DFT results

r2SCAN run on SrMnOS (Pnma, #62) finished: Neel temperature = 223 K, mean field temperature = 560 K, Curie Weiss temperature = -607 K, magnon bandwidth = 58 meV, fastest magnon speed = 20 km/s
r2SCAN+rVV10 run on Sr6RhSb2 (P-62m, #189) finished: log moment slope with log volume = 2.20, hydrostatic bulk modulus = 32.7 GPa
HSE06+SOC run on Ca4YO(BO3)3 (Cm, #8), p-type transport finished: Seebeck coefficient at 600 K (doping 1e+18 per cm³) = 744 μV/K, Seebeck coefficient at 600 K (doping 1e+19 per cm³) = 545 μV/K, Seebeck coefficient at 600 K (doping 1e+20 per cm³) = 348 μV/K, Seebeck coefficient at 600 K (doping 1e+21 per cm³) = 154 μV/K
r2SCAN shifted to the HSE06 gap run on LiNdOSe (P4/nmm, #129) (remark: 4f levels left out) finished: onset of direct absorption at 1 per μm = 4.37 eV, theoretical onset above band gap = 0.80 eV, onset of direct absorption at 10 per μm = 4.58 eV, direct absorption at 589 nm = 0.00 per μm, efficiency of an ideal solar cell 0.5 μm thick by direct absorption = 0.0 %
r2SCAN run on ZrRhPdGa (I-4m2) finished: nearest neighbours (Rh–Ga) = 2.79 Å, nearest neighbours (Zr–Pd) = 2.79 Å, nearest neighbours (Zr–Rh) = 2.79 Å
r2SCAN+rVV10 run on Sr8P5Te (I-4, #82) finished: resistivity times mean free path along worst axis = 52.7 ×10⁻¹⁶ Ω m²
r2SCAN run on CaTiO3 (P2_1/c, #14), at T = 600 K finished: median free path (heat carriers) = 9.0 nm, median speed (heat carriers) = 3.3 km/s, median lifetime (heat carriers) = 2.5 ps
r2SCAN+U run on YMn0.75Cr0.25O3 (Pnma, #62), disordered solid solution finished: energy of formation = -3.08 eV/atom
r2SCAN run on RhPt3 (Pm-3m), +2.4% biaxial strain in the (001) plane finished: density = 18.86 g/cm³, mean distance to the nearest neighbour = 2.754 Å, shortest distance from Pt to its first shell of neighbours = 2.754 Å, longest distance from Pt to its first shell of neighbours = 2.828 Å, strain normal to the (001) plane = -3.066 %
HSE06 run on Mg6SeS5 (C2/m, #12) finished: theoretical least direct gap = 3.62 eV, theoretical band gap with spin-orbit coupling = 3.47 eV
r2SCAN run on Y4ZrN5 (I4/m, #87), He in an interstitial position finished: binding energy of one added He atom = -2.48 eV, volume that one added He atom takes up = 4.7 Å³, change of the cell's net moment with one He atom added = 0.00 μB
HSE06 run on Ta2Nb2VN5 (P-6m2, #187), neutral vanadium-on-Ta antisite defect, 40-atom host supercell finished: density of states within about 0.4 eV of the Fermi level = 0.047 states/eV per atom
PET-OMAD-S+D3(BJ) (machine-learned potential) run on ZnPSeS2 (C2/m, #12), 2D sheet, 2L finished: cleavage energy = 0.50 J/m2
r2SCAN+rVV10 with HSE06 band edges run on AlF3(01-12) on hexagonal GaN(10-10) finished: valence offset (film less substrate) = -5.28 eV, conduction offset (film less substrate) = 2.27 eV
r2SCAN run on Ti2TaVN2 (P4mm, #99), under biaxial strain of -1% in the (100) plane finished: volume = 11.8 Å³/atom
r2SCAN run on Rb3TlCr2O8 (P-3m1) finished: hole mass (in the ab plane) = 3.8 m_e
r2SCAN run on FeSi-type PtAl finished: elastic constant (C11) = 323 GPa, elastic constant (C12) = 145 GPa, elastic constant (C44) = 80.0 GPa
PBEsol run on ScOs2 (Fd-3m) finished: bulk modulus = 251 GPa
r2SCAN+rVV10 run on Ho6MnTe2 (P-62m, #189) finished: bulk modulus = 61 GPa
r2SCAN+rVV10 run on Pt0.367Ge0.633Te (Fm-3m, #225), disordered solid solution finished: mixing energy = 34.5 meV/atom, interaction parameter = 0.297 eV per shared site, density = 8.61 g/cm³, volume above Vegard's law = -4.7 %
r2SCAN with HSE06 band edges run on SrGa2Si2O8 (C2/c), Mg on Ga's site, site 8f at 0.13 0.07 0.88 (remark: further charges may be stable) finished: zero phonon line (electron capture at charge 0) = 3.80 eV, relaxation energy (electron capture at charge 0) = 1.50 eV, mean phonon energy (electron capture at charge 0) = 70 meV, classical barrier to nonradiative capture (electron capture at charge 0) = 0.88 eV, emission peak if radiative (electron capture at charge 0) = 2.30 eV, emission width at 300 K (electron capture at charge 0) = 0.82 eV
r2SCAN run on Ba2BiInSe5 (Cmc2_1, #36) finished: lattice constant a = 4.349 Å, lattice constant b = 19.355 Å, lattice constant c = 13.371 Å; vs measured: a = 4.328, b = 19.117, c = 13.181 Å (293 K, diffraction, on the paper's own axes)
r2SCAN run on Y2Be2SiO7 (P-42_1m, #113) finished: refractive indices for light polarised (across c) = 1.853, refractive indices for light polarised (along c) = 1.816
PBEsol run on ordered Cd0.25Zn0.75Te (P-4m2, #115), +1.6% biaxial (001) strain at constant perpendicular cell length (remark: without LO-TO splitting) finished: top optical phonon = 184 cm-1
HSE06 run on Na2CoGeO4 (Pc, #7), (010) slab, O-terminated, with NaCo, O and O beneath, from the bulk band edges finished: surface electron affinity = 2.28 eV
r2SCAN run on InAlO3 (P6_3/mmc, #194) finished: shear modulus = 98.8 GPa, Young's modulus = 256 GPa, Poisson ratio = 0.29, density = 5.80 g/cm³, hydrostatic bulk modulus = 208 GPa, universal anisotropy index = 0.22
r2SCAN+rVV10 run on Ga6W11Te6S22 (P-6, #174) finished: density = 6.69 g/cm³, energy above competing phases = 93 meV/atom, cohesive energy = 4.97 eV/atom
r2SCAN+rVV10 run on monolayer ZrSeS stacked on monolayer ZrS2 finished: binding energy = 13.5 meV/Å², spacing = 3.30 Å, interface dipole = -0.00770 eV
r2SCAN+U run on CoMnO3 (C2/m, #12) finished: energy of formation = -1.59 eV/atom
r2SCAN+rVV10 run on BaCaMgSb2 (Cmc2_1, #36) finished: elastic constant (C44) = 18.3 GPa, elastic constant (C55) = 26.8 GPa, elastic constant (C66) = 38.4 GPa
r2SCAN run on SrPdSi (P6_3/mmc, #194) finished: volume = 23.6 Å³/atom
r2SCAN+SOC run on SrMgZn2 (R-3m, #166) finished: density of states within about 0.2 eV of the Fermi level = 0.515 states/eV per atom, mean Fermi velocity = 5.849 10⁵ m/s